[DFT (r2SCAN)] ZrBeB (space group P6_3/mmc, No. 194): ΔE_f = -0.63 eV per atom
[DFT-PBE] Y2Sc3AlN6 (space group C2/m, No. 12), pressure: 5 GPa: d_max from N to its first coordination shell = 2.387 angstrom, relative volume change = -2.562 %
[isotropic Eliashberg theory in PBEsol] Ba2PdHg (space group Fm-3m, No. 225): superconducting transition temperature from isotropic Eliashberg theory = 1.3 K
[r²SCAN+D3(BJ)] SnSSe (space group Cm, No. 8), ultrathin sheet, 2 ML: cleavage energy = 0.29 J/m2
[r²SCAN+rVV10] Cs2SrI2Cl2 (space group I4/mmm, No. 139): ΔE_f = -2.26 eV per atom
[DD-RSH-CAM with spin-orbit coupling] Zn2(BO3)(OH) (space group P21): calculated band gap E_g = 7.59 eV; vs measured: band gap = 5.33 eV (powder, 295 K, diffuse reflectance)
[DFT (r2SCAN)] Li2PaAs2 (space group P-3m1, No. 164): D_calc = 6.10 g/cm³, cohesive energy = 4.07 eV per atom
[DFT (r2SCAN)] MgRh2Tl (space group Fm-3m): average volume per atom = 16.1 A^3/atom
[PET-OMAD-S (machine-learned potential)] Sc2AlC2 (space group I4/mmm, No. 139): lowest ω_opt(Γ) (< 0 if imaginary) = 186.5 1/cm
[DFT (r2SCAN)] Na2CaPbO4 (space group P2/c): D_calc = 5.67 g/cm³, cohesive energy = 4.21 eV per atom
[DFT (r2SCAN)] magnesium orthostannate (space group Pnma, No. 62): ΔE_f = -2.34 eV per atom
[DFT (r2SCAN)] cubic rhenium trioxide, (111) in-plane biaxial strain of -3%, no out-of-plane cell relaxation: Fermi-surface average of v_F = 9.503 10⁵ m/s, direction-averaged ω_p = 6.199 eV, unscreened plasma energy in the basal plane = 6.147 eV, c-axis Drude plasma frequency = 6.299 eV, directionally averaged resistivity–mean free path product = 12.35 10⁻¹⁶ Ω m², basal-plane ρλ = 12.50 10⁻¹⁶ Ω m²; vs measured: unstrained ReO3 (Pm-3m): plasma energy = 5.5 eV
[PET-OMat-S (machine-learned potential)] zinc-blende InP (space group F-43m), -2.25% uniaxial strain along [001], other dimensions held: strain energy = 3.441 meV/atom, stress along the uniaxial loading direction (positive for tension) = -1.900 GPa
[LAK] Rb2CrF6 (space group Fm-3m): average volume per atom = 16.4 A^3/atom; vs measured: volume = 17.20 Å³/atom (diffraction)
[DFT (r2SCAN)] RbPuO4 (space group P4/mmm, No. 123): ΔE_f = -2.35 eV per atom
[DFT-PBE] TaPt3 (space group P6_3/mmc, No. 194): shear modulus G = 103.7 GPa, E = 275 GPa